Simulation summary

## ZrWS4 [P-6m2]
MACE-MPA-0 (machine-learned potential) results
remark: doubtful: it includes the strain energy of another functional's geometry
E_f: -1.0 eV atom⁻¹

## ordered Sr0.5Ca0.5O [R-3m], free carriers (electrons)
r2SCAN+SOC results
thermoelectric power at room temperature and a carrier density of 1e+18 cm⁻³: -524 uV/K
thermoelectric power at room temperature and a carrier density of 1e+19 cm⁻³: -327 uV/K
thermoelectric power at room temperature and a carrier density of 1e+20 cm⁻³: -146 uV/K
thermoelectric power at room temperature and a carrier density of 1e+21 cm⁻³: -38 uV/K

## α-BaZn2As2, r2SCAN-optimized structure
G₀W₀@PBE results
theoretical band gap Eg: 0.8 eV
measured: BaZn2As2 (tetragonal ThCr2Si2-type (beta), I4/mmm): band gap 0.23 eV (ceramic, four-probe dc conductivity)

## YScHf [Cmcm]
r²SCAN results
EFG Vzz (Hf): 12.1 ×10²¹ V/m²
EFG asymmetry parameter η at the Hf site: 0.75
magnitude of CQ(Hf): 987 MHz
highest zero-field quadrupole resonance frequency of the Hf nuclei: 199 MHz

## Cu2In2SeS3 [C2], Zn in an interstitial position
a hydrogen-like model (on r2SCAN's band mass) results
remark: a hydrogen-like estimate
deepest defect level measured from the nearest band edge: 0.04 eV

## CrTe5 [Cmcm]
BEEF-vdW results
DOS within ~0.4 eV of EF: 0.457 states/eV per atom
spin polarization near the Fermi level: 63.49 %
largest atomic spin magnetic moment: 2.627 μB

## Rb2Ag4S3 [C2/m], Sr dopant on an Ag site, 4i site at (0.48, 0, 0.87), under the growth conditions most favorable for the defect
r2SCAN with HSE06 band edges results
defect formation energy E^f for a mid-gap Fermi level: 1.43 eV

## BaNb2O3(PO4)2 [R-3c]
GW (G₀W₀@r2SCAN) results
theoretical band gap Eg: 5.0 eV
measured: BaNb2O3(PO4)2 (R-3m): band gap 3.55 eV (powder, UV/Vis spectroscopy)

## CdIn2Sn [P4/mmm]
r2SCAN, from the Fermi surface results
⟨ħω_p⟩: 9.31 eV

## Li(NH3)BH4 [Pnma], N vacancy
r2SCAN+rVV10 with HSE06 band edges results
E(+1/-1) - E_VBM: 4.39 eV
E_CBM - E(+1/-1): 2.99 eV

## In0.4375Ga0.5625As0.5625P0.4375/Al0.5Ga0.5As, strained to GaAs0.5625P0.4375 (001)
HSE06+SOC results
barrier height for electrons going from the first layer to the second layer: 0.281 eV
barrier height for holes going from the first layer to the second layer: 0.192 eV
theoretical band gap of the first layer: 1.33 eV
theoretical band gap of the second layer: 1.80 eV

## In2Te5 [I4/m]
PET-OMAD-S+D3(BJ) (machine-learned potential) results
Voigt–Reuss–Hill shear modulus: 19.11 GPa
VRH Young's modulus: 47.40 GPa
stiffness matrix element C11: 61.69 GPa
stiffness matrix element C12: 18.49 GPa
stiffness matrix element C13: 13.81 GPa
stiffness matrix element C33: 58.57 GPa

## Cs4USe4 [I-42m]
r2SCAN+rVV10 results
⟨q_Bader⟩(Cs): 0.78 e
⟨q_Bader⟩(U): 1.79 e
⟨q_Bader⟩(Se): -1.23 e

## NaAgO [I4/mmm], temperature: 300 K
r²SCAN results
lattice contribution to the thermal conductivity: 5.0 W m-1 K-1
κL (isotopically pure): 5.1 W m-1 K-1
lattice contribution to the thermal conductivity with 100 nm grains: 3.4 W m-1 K-1
lattice thermal diffusivity: 2.4 mm²/s
isochoric volumetric heat capacity: 2.12 MJ/(m³ K)
mode-heat-capacity-weighted average anharmonic linewidth as a percentage of frequency: 1.8

## Nb(110) on C(110) (diamond structure)
r2SCAN+rVV10 results
interface distance d_int: 1.85 Å

## AgBGeO4 [I-4]
DD-RSH-CAM results
threshold energy for strong absorption (10 per micrometer): 7.764 eV
reflectivity R(λ = 589 nm): 5.928 %
index of refraction at 589 nm: 1.644
extinction coefficient at 589 nm: 0.000
index of refraction at 193 nm: 1.834
extinction coefficient at 193 nm: 0.020